Simulation summary

Calculations on cubic Li₂ZnGa in F4̄3m with r2SCAN+rVV10, from the optical spectrum yield a plasma frequency ω_p of the free electrons of 7.43 eV. With DFT (PBE), we obtain for orthorhombic LiCaN in Pnma a density ρ of 2.35 g/cm^3, an energy above the lowest-energy combination of other phases of -30 meV atom⁻¹ and a cohesive energy E_c of 3.58 eV atom⁻¹. With r2SCAN+U, we obtain for orthorhombic MnInOF₃ in Amm2 a net spin moment of 0.00 μ_B/atom. With r2SCAN+rVV10, we obtain for trigonal LaGeBr in P3̄m1 a density ρ of 5.52 g/cm^3, an energy above the lowest-energy combination of other phases of 59 meV atom⁻¹, a cohesive energy E_c of 4.73 eV atom⁻¹ and a N(E_F) of 0.34 per eV per atom. With r2SCAN, harmonic, we obtain for rhombohedral Ac₂PI in R3̄m a lowest zone-center optical phonon frequency from r2SCAN (imaginary modes shown as negative) of 73 cm⁻¹, a r2SCAN frequency of the highest-lying Γ phonon before the LO-TO correction of 276 cm⁻¹, a r2SCAN minimum phonon frequency ω_min over cell-doubling modes (< 0 if imaginary) of 33 cm⁻¹, a r2SCAN imaginary soft-mode frequency (most negative value, 0 if none) of 0 cm⁻¹, a r²SCAN maximum phonon frequency ω_max of 278 cm⁻¹ and an avg. phonon freq. (DFT, r2SCAN) of 119 cm⁻¹. Calculations on CsBrF in I4/mmm with r2SCAN+rVV10 yield a density ρ of 4.31 g/cm^3, an energy above the lowest-energy combination of other phases of -20 meV atom⁻¹ and a cohesive energy E_c of 3.05 eV atom⁻¹. Calculations on ilmenite-type LiNbO3 in R-3 with GW (G0W0@PBE) yield a calculated band gap of 5.74 eV. Measurements on LiNbO3 (R3c) find an optical gap of 3.8 eV (single crystal, onset of fundamental absorption, approximate). Calculations on orthorhombic CoI₂ in Pnnm with r2SCAN+U+rVV10 yield an E_form of -0.21 eV atom⁻¹. Measurements on CoI2 (P-3m1) find a formation enthalpy of -88.7 kJ/mol, or -0.306 eV/atom (298 K). Calculations on tetragonal YCdGe in I4/mmm with r2SCAN meta-GGA yield a ρ(300 K) for 8 nm × 8 nm wire from r2SCAN of 34.3 uOhm cm. With HSE06 hybrid DFT, we obtain for SbAsO3 in P21 a calculated minimum direct energy gap of 4.35 eV. With r2SCANh, we obtain for monoclinic Ca₂LuTaO₆ in P2₁/c an E_form of -3.50 eV atom⁻¹. Calculations on tetragonal PrAgSb₂ in P4/nmm with a learned potential, quasi-harmonic to first order, on a structure that the potential relaxed and DFT didn't yield an average linear thermal expansion coefficient at 300 K (machine-learning potential) of 13.1 ppm/K, an average coefficient of linear thermal expansion between 300 and 1000 K from a machine-learned interatomic potential of 13.4 ppm/K, an average Grüneisen parameter at 300 K from a machine-learning potential of 1.74, a thermal pressure coefficient αK_T at 300 K (MLIP) of 2.82 MPa/K, an α_a(300 K) from a machine-learned interatomic potential of 15.5 ppm/K and an α_b (300 K, MLIP) of 15.5 ppm/K. With DFT (PBEsol), we obtain for the (100) surface of tetragonal FeCoNi in I4mm (6.1 Å thick film) a γ_surf of 2.75 J/m². Calculations on hexagonal Zr₃V₂Sn₃C in P6₃/mcm with r2SCAN meta-GGA yield a net spin moment of 0.00 μ_B/atom. With HSE06 hybrid DFT, we obtain for Mo3Se2S4 in Amm2 a calculated minimum direct energy gap of 2.05 eV. Calculations on tetragonal MgSO₄ in I4̄ with DFT (PBEsol) yield a G_VRH of 7.77 GPa, a modulus of elasticity (Hill average) of 18.85 GPa, an elastic stiffness constant C11 of 28.08 GPa, an elastic stiffness constant C12 of -5.98 GPa and an elastic stiffness constant C13 of 8.67 GPa. Calculations on LiOH in P213 with r2SCAN+rVV10 yield an E_form of -1.60 eV atom⁻¹. Experimentally, LiOH (P4/nmm) has a formation enthalpy of -487.23 kJ/mol (298 K). With PBE+D3(BJ), we obtain for hexagonal GeSiC₂ in P6̄m2 (-2% uniaxial deformation along [11̄00]) (remark: doubtful) a direction-averaged hole mass m_h (harmonic mean) of 0.534 m_0. Calculations on monoclinic Gd₂MgMnO₆ in P2₁/c with DFT (PBE) yield a density ρ of 7.14 g/cm^3, an energy above the lowest-energy combination of other phases of -28 meV atom⁻¹ and a cohesive energy E_c of 5.99 eV atom⁻¹. With r2SCAN meta-GGA, we obtain for orthorhombic LiBaMg in Imma a density ρ of 2.68 g/cm^3, an energy above the lowest-energy combination of other phases of 22 meV atom⁻¹, a cohesive energy E_c of 1.80 eV atom⁻¹ and a N(E_F) of 1.08 per eV per atom. Calculations on monoclinic La₂TcO₅ in C2/m with a learned potential, on a structure that the potential relaxed and DFT didn't yield an equilibrium volume V_0 from ML force field relaxation only (no DFT relaxation) of 14.94 Å³ per atom, an E_f (MLIP energy and geometry, not DFT-relaxed) of -2.987 eV atom⁻¹ and a ΔE_MLIP vs. competing phases (MLIP-relaxed, not DFT-relaxed) of 11 meV atom⁻¹. With DD-RSH-CAM with spin-orbit coupling, we obtain for trigonal PbMg₂I₆ in P3̄1m a calculated band gap of 3.71 eV. Calculations on orthorhombic Cs₂NiTe₄ in Cmcm with r2SCAN+rVV10 yield an energy above the lowest-energy combination of other phases of 80 meV atom⁻¹. With r2SCAN+rVV10, we obtain for tetragonal SrCuN in P4₂/mmc a calculated band gap of 0.00 eV. Calculations on K4NbSe4F in P-43m with r2SCAN meta-GGA yield a calculated band gap of 2.49 eV. Calculations on trigonal Mg₂ZnO₃ in P3̄m1 (-2% uniaxial deformation along [0001]) with HSE06@PBE yield a calculated lowest direct bandgap of 5.239 eV. Calculations on perovskite KMgF₃ with DFT (PBEsol) yield a volume of 12.7 Å³ per atom. Experiment gives it a volume of 12.70 Å³/atom (diffraction). Calculations on rhombohedral Zn₃WO₆ in R3 with HSE06 hybrid DFT yield a net spin moment of 0.00 μ_B/atom. Calculations on a sheet of HfSSe in P3m1 (2 layers) with PBE+D3(BJ) yield an energy of cleavage of 0.43 J/m². Calculations on Li2B2H7(BH4) in P1 with DFT (PBE) yield a calculated band gap of 6.48 eV. With DFT (PBE), we obtain for D022 VAl₃ (under 6 GPa pressure) (remark: doubtful) a DOS within ~0.2 eV of E_F of 0.187 states/eV per atom. Calculations on tetragonal RbTlI₂ in P4/mmm with r2SCAN+rVV10 yield a volume of 39.1 Å³ per atom.